Computed values

T′-phase neodymium copper oxide / vdW-DF-cx / V/N 13.5 Å^3/atom; vs observed: volume 13.53 Å³/atom (diffraction)
Sc<sub>6</sub>YInO<sub>12</sub> [R-3, #148] / DFT-PBEsol / wavenumber of the lowest-lying optical phonon at the Brillouin zone centre (negative if imaginary) 110.4 1/cm / mean high-frequency relative permittivity 4.571 / static refractive index n(0) averaged over directions 2.138 / birefringence (n<sub>e</sub> − n<sub>o</sub>) 0.001
TiV<sub>4</sub>Cr [P4/mmm, #123] / DFT-r2SCAN / paramagnetic Curie temperature θ<sub>p</sub> -867 K
Ca3BAsO3 [P63/mmc] / PBEsol+D3(BJ) / mean high-frequency relative permittivity 5.321 / static refractive index n(0) averaged over directions 2.307 / birefringence (n<sub>e</sub> − n<sub>o</sub>) -0.145
V4SnO2Se [P-6m2] / DFT-HSE06 (remark: doubtful: it includes the strain energy of another functional's geometry) / formation energy -0.93 eV atom⁻¹
Ba<sub>2</sub>Zr<sub>6</sub>BCl<sub>17</sub> [I4/m, #87], at 600 K / r2SCAN+rVV10 / phonon thermal conductivity 0.44 W/mK / lattice thermal conductivity κ<sub>pure</sub> of isotopically pure material 0.44 W/mK / κ<sub>L</sub> at 100 nm grain size 0.41 W/mK / phononic thermal diffusivity 0.27 mm²/s / volumetric heat capacity at constant volume 1.63 MJ/(m³ K) / specific-heat-weighted anharmonic phonon linewidth in percent of frequency 6.1
BaCo<sub>2</sub>GeAs [I4mm, #107] / DFT-r2SCAN / average Ba Bader charge 1.29 e / average Co Bader charge 0.00 e / average Ge Bader charge -0.51 e / average As Bader charge -0.78 e
LiTlCuF<sub>6</sub> [C2/c, #15] / r2SCAN+U / V/N 12.0 Å^3/atom
silicon carbide (110) [F-43m]/cubic strontium titanate (110) junction / r2SCAN+rVV10 / work of interfacial separation 2.33 J/m2 / shortest distance across the interface 1.70 Å / interface dipole 2.13 eV
La<sub>4</sub>Pd<sub>12</sub>Al [Im-3m, #229] / DFT-r2SCAN / bulk modulus K 120 GPa
cubic iron rhodium (100)/cubic iridium (100) junction / r2SCAN+rVV10 / work of interfacial separation 5.15 J/m2 / shortest distance across the interface 2.41 Å
BaSrZn2O2Se2 [P3m1], O vacancy, site 1c at 2/3 1/3 0.45, in the growth that favours it most / r2SCAN with HSE06 band edges (remark: further charges may be stable) / defect formation energy at the valence band maximum (q = +2) -1.71 eV / defect formation energy at the valence band maximum (q = +1) -0.29 eV / defect formation energy at the valence band maximum (q = 0) 1.47 eV
orthorhombic Cu<sub>3</sub>Sn (001)/β-TeO<sub>3</sub> (11-20) junction / r2SCAN+rVV10 / shortest distance across the interface 1.94 Å / interface dipole -2.12 eV
GaSnAsO<sub>6</sub> [P-31c, #163] / DFT-r2SCAN / shear modulus 122 GPa / modulus of elasticity in tension 310 GPa / Poisson's ratio σ 0.27 / theoretical density 6.51 g/cm3 / bulk modulus B 220 GPa / universal anisotropy 0.16
Fe<sub>2</sub>Co<sub>3</sub>Ge [P-3m1, #164] / DFT-r2SCAN / ω<sub>max</sub> 310 1/cm / centroid of the phonon DOS 218 1/cm / Debye temperature Θ<sub>D</sub> based on the mean phonon frequency ⟨ω⟩ 419 K / max. phononic bandgap width 0 1/cm / E<sub>ZPE</sub> 40.6 meV atom⁻¹ / specific heat at constant volume at 298 K 0.376 kJ/(kg K)
La<sub>3</sub>Cu<sub>2</sub>Zn<sub>9</sub> [Immm, #71] / DFT-r2SCAN / stiffness matrix element C<sub>11</sub> 135 GPa / stiffness matrix element C<sub>12</sub> 59.6 GPa / stiffness matrix element C<sub>13</sub> 38.9 GPa / stiffness matrix element C<sub>22</sub> 107 GPa / stiffness matrix element C<sub>23</sub> 60.5 GPa / stiffness matrix element C<sub>33</sub> 112 GPa
Zr6Ni2N [C2/m] / DFT-r2SCAN / formation energy -0.67 eV atom⁻¹
C<sub>16</sub>H<sub>11</sub>ClN<sub>2</sub>O<sub>4</sub> [P-1, #2] / r2SCAN+rVV10 / N 2p orbital occupancy per atom 2.7 / centre of gravity of the occupied N 2p states with respect to the top of the valence band -5.31 eV / Cl 3p orbital occupancy per atom 5.0 / centre of gravity of the occupied Cl 3p states with respect to the top of the valence band -2.81 eV
Zr8NiRuGa2 [P422] / DFT-HSE06 / computed band gap 0.00 eV
NaZnCdAlSe<sub>3</sub>S [P1, #1] / DFT (LDA) / mixing enthalpy with respect to Cm NaCd<sub>2</sub>AlSe<sub>3</sub>S and Cm NaZn<sub>2</sub>AlSe<sub>3</sub>S -4.263 meV atom⁻¹
Ba3Fe2O7 [I4/mmm] / r2SCAN+U (remark: metallic, and in good metals electrons carry most of the heat) / Pugh ratio (K/G) 1.98 / P-wave velocity V<sub>P</sub> 5.52 km/s / shear wave velocity 3.03 km/s / Debye-averaged speed of sound 3.38 km/s / T<sub>Debye</sub> 418 K / minimum phonon thermal conductivity 1.1 W/mK
TiNiSi-type TiPtGe / MS2 (remark: doubtful: it includes the strain energy of another functional's geometry) / formation energy -0.86 eV atom⁻¹
Sr2Au3 [Cmcm] / DFT-r2SCAN / interband imaginary permittivity ε″ at 0.5 eV 44 / interband imaginary permittivity ε″ at 0.75 eV 19 / interband imaginary permittivity ε″ at 1 eV 12 / interband imaginary permittivity ε″ at 1.25 eV 13 / interband imaginary permittivity ε″ at 1.5 eV 15 / interband imaginary permittivity ε″ at 2 eV 11
Y<sub>2</sub>Si(PO<sub>4</sub>)<sub>2</sub>(P<sub>2</sub>O<sub>7</sub>) [P2<sub>1</sub>2<sub>1</sub>2, #18], hole transport / HSE06 + SOC / maximum S²σ/τ at 300 K 6.8 ×10¹⁰ W/(m K² s) / maximum S²σ/τ at 600 K 11 ×10¹⁰ W/(m K² s) / maximum S²σ/τ at 900 K 12 ×10¹⁰ W/(m K² s)
ordered Cd<sub>0.2</sub>Hg<sub>0.4</sub>Zn<sub>0.4</sub>Se [R3m, #160], +2.4% biaxial strain in the (0001) plane / DFT-PBEsol / V/N 26.8 Å^3/atom
CaMg<sub>7</sub>Zn<sub>5</sub> [Imm2, #44] / DFT-r2SCAN / volume-specific absorption cross-section σ<sub>abs</sub>/V of a small sphere in H₂O (400–700 nm) 9.2 μm²/μm³ / volume-specific absorption cross-section σ<sub>abs</sub>/V of a small sphere in H₂O (700–1350 nm) 2.4 μm²/μm³
strontium aluminum niobate [I4/m, #87], +2.4% uniaxial strain along [110] / DFT-PBEsol / V/N 11.8 Å^3/atom
ZrCu<sub>4</sub>Zn<sub>5</sub> [P4/mmm, #123] / DFT-r2SCAN / Zr 4d partial density of states at the Fermi level per eV per Zr atom 1.33 / Cu 3d partial density of states at the Fermi level per eV per Cu atom 0.077 / Zn 3d partial density of states at the Fermi level per eV per Zn atom 0.010
Co<sub>3</sub>OF<sub>5</sub> [P-1, #2] / r2SCAN+U / stiffness matrix element C<sub>11</sub> 136 GPa / stiffness matrix element C<sub>12</sub> 111 GPa / stiffness matrix element C<sub>13</sub> 105 GPa / stiffness matrix element C<sub>22</sub> 170 GPa / stiffness matrix element C<sub>23</sub> 89.7 GPa / stiffness matrix element C<sub>33</sub> 198 GPa
Co<sub>2</sub>OF<sub>3</sub> [Imma, #74] / r2SCAN+U shifted to the HSE06 gap / computed absorption onset relative to the band gap 0.13 eV / threshold energy for direct absorption of 10 per micrometer 2.50 eV / α<sub>dir</sub>(589 nm) 0.00 per μm / theoretical maximum power conversion efficiency of a 0.5 μm thick solar cell from direct absorption 12.0 %
hcp Re [P63/mmc] / DFT-r2SCAN / resistivity ρ at 300 K 15.0 μΩ·cm; vs observed: resistivity 19.14 μΩ cm (hcp, 273 K)
non-crystalline O<sub>0.4545</sub>Si<sub>0.3636</sub>N<sub>0.1818</sub>, silicon-site tantalum / DFT-HSE06 (remark: this method failed its lab check in oxides; a learned potential made the glass; HSE06 spreads holes too much in silica) / standard deviation of the (+1/0) charge transition level above the VBM across sites 0.29 eV / standard deviation of the (0/-1) charge transition level above the VBM across sites 0.66 eV